Calculated properties

At the r2SCAN+U and HSE06 level, LiMnAsO₄ (Pnma) shows a high-frequency dielectric constant of 3.07, an ionic contribution to the dielectric constant of 6.06, an optical refractive index of 1.75, a double refraction of 0.015, a sub-bandgap reflectance of 0.075 and an electronic polarizability of 7.93 Å³ per formula unit.
According to r²SCAN, wurtz-stannite Li₂CdSnS₄ has a high-frequency dielectric constant of 4.58, an ionic contribution to the dielectric constant of 2.93, an optical refractive index of 2.14, a double refraction of 0.095, a sub-bandgap reflectance of 0.132 and an electronic polarizability of 23.7 Å³ per formula unit.
According to HSE, spinel CdCr₂S₄ (Fd-3m) has a high-frequency dielectric constant of 7.30, an optical refractive index of 2.70, a double refraction of 0.000, a sub-bandgap reflectance of 0.211 and an electronic polarizability of 22.0 Å³ per formula unit. As measured, it has an electronic permittivity of 6.9 (295 K, far-infrared spectra) and a refractive index of 3.57 (spinel, at 633 nm, 298 K, ellipsometry).
According to r²SCAN, YAgSnSe₃ (Cmcm) (remark: has imaginary modes) has a high-frequency dielectric constant of 11.3, an optical refractive index of 3.36, a double refraction of 0.348, a sub-bandgap reflectance of 0.293, an electronic polarizability of 27.7 Å³ per formula unit and a frequency of the highest polar LO mode of 214 cm^-1.
At the r²SCAN level, Lu₂WO₆ (P2₁2₁2₁) shows a high-frequency dielectric constant of 4.46, an ionic contribution to the dielectric constant of 13.6, an optical refractive index of 2.11, a double refraction of 0.036, a sub-bandgap reflectance of 0.128 and an electronic polarizability of 14.3 Å³ per formula unit.
According to r²SCAN, Li₂TaNbO₆ (R3) has a high-frequency dielectric constant of 4.79, a lowest zone-center optical phonon frequency of 150 cm^-1 and a wavenumber of the highest vibrational mode at the Brillouin zone center with TO–LO splitting of 902 cm^-1.
At the r²SCAN level, La3Zn3Ge2SbO14 (P321) (remark: has imaginary modes) shows a high-frequency dielectric constant of 3.73, an optical refractive index of 1.93, a double refraction of 0.012, a sub-bandgap reflectance of 0.101, an electronic polarizability of 35.8 Å³ per formula unit and a frequency of the highest polar LO mode of 794 cm^-1.
At the r2SCAN+U and HSE06 level, perovskite HoVO₃ shows a high-frequency dielectric constant of 4.67, an ionic contribution to the dielectric constant of 13.6, an optical refractive index of 2.16, a double refraction of 0.065, a sub-bandgap reflectance of 0.135 and an electronic polarizability of 7.28 Å³ per formula unit.
According to HSE, LaSbO₄ (P2₁/c) has a high-frequency dielectric constant of 3.57, an optical refractive index of 1.89, a double refraction of 0.062, a sub-bandgap reflectance of 0.095 and an electronic polarizability of 9.79 Å³ per formula unit.
At the r2SCAN+U and PBEsol+U level, beta-FeMoO₄ (C2/m) (remark: has imaginary modes) shows a high-frequency dielectric constant of 4.39, an optical refractive index of 2.10, a double refraction of 0.107, a sub-bandgap reflectance of 0.125, an electronic polarizability of 10.5 Å³ per formula unit and a frequency of the highest polar LO mode of 985 cm^-1.
According to r²SCAN, Ho₂SiO₄S (Pbcm) has a high-frequency dielectric constant of 4.30, an ionic contribution to the dielectric constant of 11.4, an optical refractive index of 2.07, a double refraction of 0.039, a sub-bandgap reflectance of 0.122 and an electronic polarizability of 13.7 Å³ per formula unit.
According to r2SCAN and r2SCAN+rVV10, Bi₄Te₃Se₃ (R3m) has a high-frequency dielectric constant of 19.5, an ionic contribution to the dielectric constant of 43.1, an optical refractive index of 4.41, a double refraction of 0.951, a sub-bandgap reflectance of 0.398 and an electronic polarizability of 65.7 Å³ per formula unit.
According to HSE, Er2OS2 (P21/c) has a high-frequency dielectric constant of 5.52, an optical refractive index of 2.35, a double refraction of 0.080, a sub-bandgap reflectance of 0.162 and an electronic polarizability of 13.4 Å³ per formula unit.
At the HSE level, Sb₂S₃ (R-3m) shows a high-frequency dielectric constant of 14.6, an optical refractive index of 3.82, a double refraction of 1.220, a sub-bandgap reflectance of 0.343 and an electronic polarizability of 23.8 Å³ per formula unit. As measured, Sb2S3 (Pnma) has a refractive index of 3.308 (at 1550 nm, crystalline state, ellipsometry). As measured, Sb2S3 (phase not stated) has an electronic permittivity of 9.5 (single crystal, along c, 90 K, far-infrared reflectivity). As measured, Sb2S3 (stibnite, Pnma) has a size of the birefringence of 0.37 (single crystal, at 431 nm, difference of two measured principal indices).
At the HSE level, Zr(PO4)F (C2/c) shows a high-frequency dielectric constant of 2.80, an optical refractive index of 1.67, a double refraction of 0.106, a sub-bandgap reflectance of 0.063 and an electronic polarizability of 8.69 Å³ per formula unit.
According to r2SCAN and r2SCAN+rVV10, Ba₃As₁₄ (P2₁/c) has a high-frequency dielectric constant of 9.58, an ionic contribution to the dielectric constant of 5.57, an optical refractive index of 3.09, a double refraction of 0.243, a sub-bandgap reflectance of 0.262 and an electronic polarizability of 83.7 Å³ per formula unit.
According to PBEsol+U, Ag₃InF₈ (P1) has a high-frequency dielectric constant of 3.18, an ionic contribution to the dielectric constant of 2.51, an optical refractive index of 1.78, a double refraction of 0.314, a sub-bandgap reflectance of 0.079 and an electronic polarizability of 21.4 Å³ per formula unit.
At the HSE level, La3FeO6 (Cmc21) shows a high-frequency dielectric constant of 3.95, an optical refractive index of 1.99, a double refraction of 0.036, a sub-bandgap reflectance of 0.109 and an electronic polarizability of 18.8 Å³ per formula unit.
At the PBEsol+U level, Sr₂HfRuO₆ (I4/m) shows a high-frequency dielectric constant of 6.51, an ionic contribution to the dielectric constant of 17.9, an optical refractive index of 2.55, a double refraction of 0.062, a sub-bandgap reflectance of 0.191 and an electronic polarizability of 19.7 Å³ per formula unit.
According to HSE, Zn₄MnTe₅ (I-4) has a high-frequency dielectric constant of 7.07, an optical refractive index of 2.66, a double refraction of 0.000, a sub-bandgap reflectance of 0.205 and an electronic polarizability of 45.8 Å³ per formula unit.
At the HSE level, K₂SrV₄O₁₂ (P4/nbm) shows a high-frequency dielectric constant of 2.96, an optical refractive index of 1.72, a double refraction of 0.072, a sub-bandgap reflectance of 0.070 and an electronic polarizability of 29.9 Å³ per formula unit.
According to HSE, Cs2HfF6 (P-3m1) has a high-frequency dielectric constant of 2.18, an optical refractive index of 1.48, a double refraction of 0.022, a sub-bandgap reflectance of 0.037 and an electronic polarizability of 11.8 Å³ per formula unit.
According to DFT-LDA, anglesite (PbSO₄) (Pnma) has a high-frequency dielectric constant of 3.90.
At the r²SCAN level, Pb₃(SeO₃)₂I₂ (C2/c) shows a high-frequency dielectric constant of 4.87, an ionic contribution to the dielectric constant of 19.2, an optical refractive index of 2.21, a double refraction of 0.241, a sub-bandgap reflectance of 0.142 and an electronic polarizability of 38.4 Å³ per formula unit.